Calculated properties

We ran DFT (r2SCAN) on SrCd₂ (No. 74) and found that its plasma frequency ωp is 3.75 eV, its rms Fermi velocity ⟨v_F²⟩^(1/2) is 5.20 ×10⁵ m/s, its figure of merit ρ0λ is 20.7 ×10⁻¹⁶ Ω m², its minimum plasma frequency is 3.38 eV, its ħω_p (max) is 4.09 eV and its ρ0λ along the best axis is 19.5 ×10⁻¹⁶ Ω m².
We ran r2SCAN+rVV10 on Er₁₁Ga₂Si₁₀ (No. 71) and found that its ħω_p (max) is 5.09 eV and its ratio of the highest to the intermediate plasma energy ħω_p is 2.7.
When a neutral magnesium-site vacancy (next to 1 Ag, 4 Au, 6 Mg and 3 Rh) in Mg₄RhAu₂Ag (No. 166) (32-atom host supercell) is calculated with DFT (r2SCAN), the average DOS within approximately ±0.4 eV of the Fermi level is 0.335 states/eV per atom.
When Ti3TaAl2N2 (P3m1) is calculated with DFT (r2SCAN), the single-crystal elastic constant C11 is 340 GPa, the single-crystal elastic constant C12 is 106 GPa, the single-crystal elastic constant C13 is 103 GPa, the single-crystal elastic constant C33 is 333 GPa, the single-crystal elastic constant C44 is 143 GPa and the single-crystal elastic constant C14 is -5.5 GPa.
We ran DFT (PBEsol) on RbCsSc₂Se₄ (No. 187) and found that its hole conductivity effective mass (directional harmonic mean) is 0.448 m_0, its Hill-averaged shear modulus GH is 25.78 GPa, its Young's modulus E in the Hill approximation is 64.38 GPa, its C11 is 73.13 GPa and its C12 is 26.20 GPa.
When NaZnAsO4 (P63) is calculated with DFT (r2SCAN), the ΔE_hull is 0.0 meV atom⁻¹, the atomization energy per atom is 4.10 eV atom⁻¹ and the volumetric mass density is 3.96 g/cm3.
We ran MS2 on a neutral Mg vacancy in MgAc2O4 (I4/mmm) (35-atom cell) and found that its calculated widest band gap in the vicinity of the Fermi level is 2.279 eV and its calculated energy of the lowest unoccupied state relative to the highest occupied state is 0.000 eV.
When AgIrCl₆ (No. 5) (evaluated at temperature T = 300 K) is calculated with r2SCAN+rVV10, the phonon frequency at 50% of cumulative κ_lat (grain size 100 nm) is 34 cm-1 and the phonon frequency at 90% of cumulative κ_lat (grain size 100 nm) is 99 cm-1.
When Ca₃SnPb₂Hg₃O₆Cl₆ (No. 8) is calculated with WC (remark: doubtful: it includes the strain energy of another functional's geometry), the formation energy per atom is -1.68 eV atom⁻¹.
When Ce2Ir5B2 (R-3m) is calculated with DFT (r2SCAN), the average QTAIM charge of Ce is 1.53 e, the average QTAIM charge of Ir is -0.65 e and the average QTAIM charge of B is 0.10 e.
We ran GW (G0W0@r2SCAN) on the (001) facet of trirutile MgBi₂O₆ (t_film = 4.9 Å) and found that its calculated smallest direct gap is 3.694 eV. As measured, bulk MgBi2O6 (P42/mnm) has an optical gap of 1.8 eV (diffuse reflectance).
When MgGeN2 (I-42d) is calculated with hybrid DFT (HSE06), the calculated bandgap energy is 3.96 eV. When MgGeN2 (Pna21) is measured, the band gap is 4.28 eV (film, optical transmittance).